Laboratory data

According to lab measurements, AsSe (P21/c, Z = 16, diffraction) has a unit cell volume of 852 Å³. According to lab measurements, NpO2 (Fm-3m, 12 atoms per cell, diffraction) has a unit cell volume of 160 Å³. According to lab measurements, CaMg(CO3)2 (dolomite, R-3, hexagonal axes, Z = 3, ordered, untreated) has a unit cell volume of 320 Å³. In the laboratory, H9C4NO (P212121, 60 atoms per cell, 150 K, diffraction) shows a unit cell volume of 479 Å³. In the laboratory, CuH14C6N4O12 (P-1, 37 atoms per cell, 148 K, diffraction) shows a unit cell volume of 335 Å³. According to lab measurements, Rb3Cu8Se6 (C2/m, 34 atoms per cell, diffraction) has a unit cell volume of 732 Å³. In the laboratory, MnH2C2O4 (Pna21, Z = 12, 223 K, diffraction) shows a unit cell volume of 1260 Å³. In the laboratory, Rb4P21I (Cmcm, 104 atoms per cell, diffraction) shows a unit cell volume of 2840 Å³. According to lab measurements, Na2Au (tetragonal CuAl2-type, I4/mcm, 12 atoms per cell, diffraction) has a unit cell volume of 304 Å³. In the laboratory, Mn2Nb2Zn2O9 (P3c1, 30 atoms per cell, diffraction) shows a unit cell volume of 344 Å³. In the laboratory, CdIn2S4 (spinel, Fd-3m, 56 atoms per cell) shows a unit cell volume of 1270 Å³. In the laboratory, Gd2Si2O7 (Pna21, 44 atoms per cell, diffraction) shows a unit cell volume of 586 Å³.